formula, space group, case, functional, atomic volume [Å^3/atom], lab value
Sc6Pd6CuAl16, Fm-3m, -, r²SCAN, 16.6, -
Gd2NF3, Ibam, -, r²SCAN, 15.5, -
InS, I4/mmm, at 1.5 GPa, GGA-PBEsol, 21.3, InS (Pnnm) at ambient pressure: volume 23.29 Å³/atom (diffraction)
tetragonal Nb4N3, -, -, CHGNet 0.3.0 (machine-learned potential), 12.2, -
BaMg2Fe2Cu2P4, I4mm, -, r²SCAN, 16.8, -
DyHoTm2N4, P2/m, -, r²SCAN, 14.1, -
AgCuZn4, C2/m, -4.5% biaxial strain in the (100) plane, GGA-PBEsol, 13.5, -
TiV3C4, Pm-3m, -, GGA-PBEsol, 9.0, -
RaBiSbO6, C2, -, r²SCAN, 17.3, -
MgHgZn2S4, R3m, +2.4% biaxial strain in the (0001) plane, GGA-PBEsol, 22.1, -
ScPt2Cd, P4/mmm, -, GGA-PBEsol, 17.0, -
Ca2CuIrO6, P21/c, -, r²SCAN, 11.4, -
Li4CuNBrCl, Imm2, -, HSE06, 16.4, -
RuAl5, Pmmm, -, r²SCAN, 14.9, -
Zr5AuZn4, P4/mmm, -, r²SCAN, 18.6, -
CeNiSn2, Cmcm, -, r²SCAN, 23.1, -